{"formula": "ZrAl2Si", "sg": "#139", "xc": "r²SCAN", "volume per atom [Å3/atom]": 16.7}
{"formula": "NaLi2Sb", "sg": "#44", "xc": "r²SCAN", "volume per atom [Å3/atom]": 20.2}
{"formula": "AgBrCl4", "sg": "#49", "xc": "GGA-PBE", "volume per atom [Å3/atom]": 44.1}
{"formula": "ordered Rb0.5K0.5TcCl3", "sg": "#225", "xc": "r²SCAN", "volume per atom [Å3/atom]": 28.0}
{"formula": "LiAlGe", "sg": "F-43m", "xc": "GGA-PBEsol", "volume per atom [Å3/atom]": 17.6, "expt.": "volume 17.81 Å³/atom (293 K, diffraction)"}
{"formula": "Hf2CSi", "sg": "#59", "case": "P = 3 GPa", "xc": "r²SCAN+SOC", "volume per atom [Å3/atom]": 15.3}
{"formula": "K2PdBrCl3", "sg": "#38", "xc": "PET-MAD-S 1.6 (machine-learned potential)", "volume per atom [Å3/atom]": 30.2}
{"formula": "Mg(NO3)2", "sg": "#205", "xc": "PBE0", "volume per atom [Å3/atom]": 12.2}
{"formula": "Nb3Ir", "sg": "Pm-3n", "xc": "GGA-PBE", "volume per atom [Å3/atom]": 17.2, "expt.": "volume 16.89 Å³/atom (diffraction)"}
{"formula": "Tl2Bi2Te3Se", "sg": "Cm", "xc": "GGA-PBE", "volume per atom [Å3/atom]": 34.7}
{"formula": "MgGeN2", "sg": "R-3m", "xc": "PET-OMAD-S (machine-learned potential)", "volume per atom [Å3/atom]": 9.5}
{"formula": "LaEuFe2O6", "sg": "#31", "xc": "HSE", "volume per atom [Å3/atom]": 11.8}